At the r2SCAN+U+rVV10 level, Ni(AsF6)2 in P-1 shows a magnetic moment of 0.0 μ_B/atom.
According to DFT-PBEsol, NiMoF6 in R-3 (+2.4% uniaxial strain along [0001]) has a magnetic moment of 0.0 μ_B/atom.
According to MGGAC, CsScMnI6 in P312 (+1.5% (0001) biaxial strain) has a magnetic moment of 0.6 μ_B/atom.
According to optB86b-vdW, PrAuSb2 in P4/nmm (remark: 4f moments left out) has a magnetic moment of 0.0 μ_B/atom.
According to DFT (r2SCAN), CsMn8GaGeSe4 in P4/mmm has a magnetic moment of 0.0 μ_B/atom.
At the DFT (r2SCAN) level, RuPt2Al4 in C2/m shows a magnetic moment of 0.1 μ_B/atom.
At the DFT (r2SCAN) level, ZnAl2Si4P2S in R3m shows a magnetic moment of 0.0 μ_B/atom.
At the r2SCAN+SOC level, FeO in P63/mmc shows a magnetic moment of 2.0 μ_B/atom.
At the DFT (r2SCAN) level, KInSe2 in R-3m shows a magnetic moment of 0.0 μ_B/atom.
According to r2SCAN+rVV10, BiTa2S7 in C2/m has a magnetic moment of 0.0 μ_B/atom.
According to DFT (r2SCAN), LiAgPdF5 in C2/c has a magnetic moment of 0.0 μ_B/atom.
According to hybrid DFT (HSE06), TiMnIrRu in P42/mmc has a magnetic moment of 1.0 μ_B/atom.
At the DFT (r2SCAN) level, Ba2Fe4OS5 in Pmm2 shows a magnetic moment of 0.0 μ_B/atom.
At the r2SCAN+rVV10 level, C16H12Br2CuN2O2 in P-1 shows a magnetic moment of 0.0 μ_B/atom.
At the DFT-PBE level, NaCeP2Se6 in P21/c shows a magnetic moment of 0.1 μ_B/atom.
At the optPBE-vdW level, Fe3CoPt4 in C2/m shows a magnetic moment of 1.5 μ_B/atom.
According to r2SCAN+rVV10, Be3SiSb2Te2 in P-4m2 has a magnetic moment of 0.0 μ_B/atom.
At the DFT (r2SCAN) level, Fe3IrPd2 in P4/mmm shows a magnetic moment of 0.0 μ_B/atom.
At the r2SCAN+U level, BaSrLaWO6 in P-1 shows a magnetic moment of 0.1 μ_B/atom.
In experiments on Fe2NiSi (F-43m), the saturation moment per atom is 1.025 μB (inverse Heusler, Hg2CuTi type, SQUID magnetometry). According to DFT-PBEsol, Fe2NiSi in F-43m has a magnetic moment of 1.1 μ_B/atom.
At the r2SCAN+rVV10 level, CsNaMn2P2 in P4/nmm shows a magnetic moment of 0.0 μ_B/atom.
According to DFT (r2SCAN), Ni2PtAl2Ge in P4/mmm has a magnetic moment of 0.0 μ_B/atom.
According to DFT (r2SCAN), Rb3Eu(PO4)2 in P-3m1 has a magnetic moment of 0.4 μ_B/atom.
At the DFT (r2SCAN) level, Cs2PbGe in I41cd shows a magnetic moment of 0.0 μ_B/atom.
At the rev-vdW-DF2 level, CaO2 in Cmce shows a magnetic moment of 0.0 μ_B/atom.
At the rMS-RPBEl level, CoPtNi6 in P-6m2 shows a magnetic moment of 0.8 μ_B/atom.
At the DFT (r2SCAN) level, La3CuAl2O9 in P-3c1 shows a magnetic moment of 0.0 μ_B/atom.
According to DFT (r2SCAN), Ti6MnAs2 in P-62m has a magnetic moment of 0.4 μ_B/atom.
According to r2SCAN+U, Sr2CoTcO6 in P-1 has a magnetic moment of 0.0 μ_B/atom.
At the DFT (LDA) level, NbVFe in P4/mmm ((1+1) SL) shows a magnetic moment of 0.1 μ_B/atom.
According to DFT (r2SCAN), YWB4 in Cmmm has a magnetic moment of 0.0 μ_B/atom.
At the DFT (r2SCAN) level, CoFe2Se4 in C2/m shows a magnetic moment of 0.0 μ_B/atom.